DFT results

VCrIr<sub>3</sub>Mn<sub>3</sub> [P-6m2]; MACE-MPA-0 (machine-learned potential); ΔE<sub>f</sub> -0.24 eV/atom
Cu<sub>2</sub>In<sub>2</sub>S<sub>3</sub>Te [C2], +1.2% shear deformation between [100] and [010]; M05-2X; theoretical minimum direct band gap 3.573 eV
Zn<sub>4</sub>B<sub>6</sub>O<sub>13</sub> [I-43m], Al incorporated on the Zn sublattice, under the most favorable growth conditions for the defect; r²SCAN with HSE06 band edges; ΔH<sub>f</sub> (E<sub>F</sub> = E<sub>VBM</sub> + E<sub>g</sub>/2) -0.38 eV
LiBrF<sub>6</sub> [C2/m]; r²SCAN+rVV10; V<sub>zz</sub>(Li) 0.014 ×10²¹ V/m²; EFG asymmetry parameter η at the Li site 0.22; Li quadrupolar coupling constant C<sub>Q</sub> (absolute value) 0.013 MHz; highest zero-field quadrupole resonance frequency of the Li nuclei 0.007 MHz; V<sub>zz</sub>(Br) 4.67 ×10²¹ V/m²; EFG asymmetry parameter η at the Br site 0.39
LaScZn2Al2 [P-3m1]; r²SCAN; P(E<sub>F</sub>) -22 %
Co<sub>4</sub>IrPtPd<sub>2</sub>Si<sub>4</sub> [I-42m]; HSE; density of states within about 0.4 eV of the Fermi energy 0.352 states/eV per atom
Sc<sub>2</sub>CuSe [Cmcm]; r²SCAN; orbital-resolved DOS at E<sub>F</sub> for Sc 3d (eV⁻¹ per Sc atom) 0.79; orbital-resolved DOS at E<sub>F</sub> for Cu 3d (eV⁻¹ per Cu atom) 0.085; orbital-resolved DOS at E<sub>F</sub> for Se 4p (eV⁻¹ per Se atom) 0.059
Cd<sub>2</sub>Zn<sub>3</sub>STe<sub>4</sub> [R3m]; Stillinger-Weber (force field); c<sub>44</sub> 21.13 GPa; ν (Hill average) 0.321
In<sub>3</sub>Sc<sub>2</sub>Au<sub>2</sub>Zn [P-4m2], in the unit cell of Mg<sub>3</sub>Sc<sub>2</sub>Au<sub>2</sub>Zn; OFR2; density of states within about 0.2 eV of the Fermi energy 0.470 states/eV per atom
Cd<sub>4</sub>SeS<sub>3</sub> [Amm2]; r²SCAN; one-third of the trace of the high-frequency dielectric tensor 5.394; directionally averaged long-wavelength refractive index 2.323; vs experimental value: CdSe0.25S0.75 (alloy, P63mc): refractive index = 2.32 (film, transmission)
CsKH<sub>2</sub>S<sub>2</sub> [Pm], biaxially strained by +2% in the (100) plane; GGA-PBEsol; theoretical E<sub>gap</sub> 2.88 eV
ZnNiAlO<sub>4</sub> [C2/c], T = 600 K; r²SCAN+U; frequency below which phonons contribute 50% of κ<sub>L</sub> 89 cm^-1; frequency below which phonons contribute 90% of κ<sub>L</sub> 254 cm^-1
Ba<sub>2</sub>PdPt<sub>3</sub>In<sub>4</sub> [P-4m2]; r²SCAN; absorptive part of the interband relative permittivity at 0.5 eV 61; absorptive part of the interband relative permittivity at 0.75 eV 39; absorptive part of the interband relative permittivity at 1 eV 32; absorptive part of the interband relative permittivity at 1.25 eV 25; absorptive part of the interband relative permittivity at 1.5 eV 21; absorptive part of the interband relative permittivity at 2 eV 13
Bi in place of Si at the interface of C54-TiSi2(311) on Si(111), 1.3×10¹⁴ per cm²; r²SCAN (remark: the contact is strongly strained; an idealized interface; this method failed its lab check); interface segregation energy E<sub>seg</sub> with respect to bulk Si -1.07 eV; segregation energy referenced to the C54-TiSi<sub>2</sub> interior (negative favours the interface) -1.19 eV; E<sub>bulk</sub>(C54-TiSi<sub>2</sub>) − E<sub>bulk</sub>(Si) of the dopant 0.12 eV
V<sub>3</sub>W<sub>2</sub>Si<sub>3</sub> [Ibam]; r²SCAN; V 3d PDOS per atom integrated over occupied states 4.0; band center ε_3d − E<sub>F</sub> of occupied V states -2.03 eV; W 5d PDOS per atom integrated over occupied states 5.2; band center ε_5d − E<sub>F</sub> of occupied W states -3.18 eV; Si 3p PDOS per atom integrated over occupied states 3.0; band center ε_3p − E<sub>F</sub> of occupied Si states -4.35 eV
Hf3B2N [P-3m1], on the lattice of Hf3C2N; optPBE-vdW; density of states within about 0.2 eV of the Fermi energy 0.240 states/eV per atom